optB86b-vdW predicts that r-boron nitride (#160) has a calculated band gap E$_g$ of 4.08 eV. In the lab, it shows an optical gap of 5.95 eV (3-layer polytype, 8 K, micro-photoluminescence).
r2SCAN predicts that Zn$_2$AuPtMg$_2$Sc$_2$ (#115) has a calculated band gap E$_g$ of 0.00 eV.
HSE06 predicts that Cu6ZnGa (P-6m2) has a calculated band gap E$_g$ of 0.00 eV.
HSE06 gives the (010) CaP$_4$ surface (#14) (12.9-Å-thick slab) a calculated band gap E$_g$ of 1.38 eV.
r²SCAN+D3(BJ)-ATM gives Al$_4$In$_3$As$_7$ (#160) a calculated band gap E$_g$ of 1.25 eV.
HISS predicts that TiNb2Ru3 (P4/mmm) has a calculated band gap E$_g$ of 0.00 eV.
r²SCAN+D3(BJ) gives tetradymite-type Bi2Te2Se (R-3m) a calculated band gap E$_g$ of 0.55 eV. Measurements on it find a band gap of 0.28 eV (kawazulite, rhombohedral tetradymite-type, 295 K, infrared transmission).
HISS gives C4O6 (P21/c) a calculated band gap E$_g$ of 5.89 eV.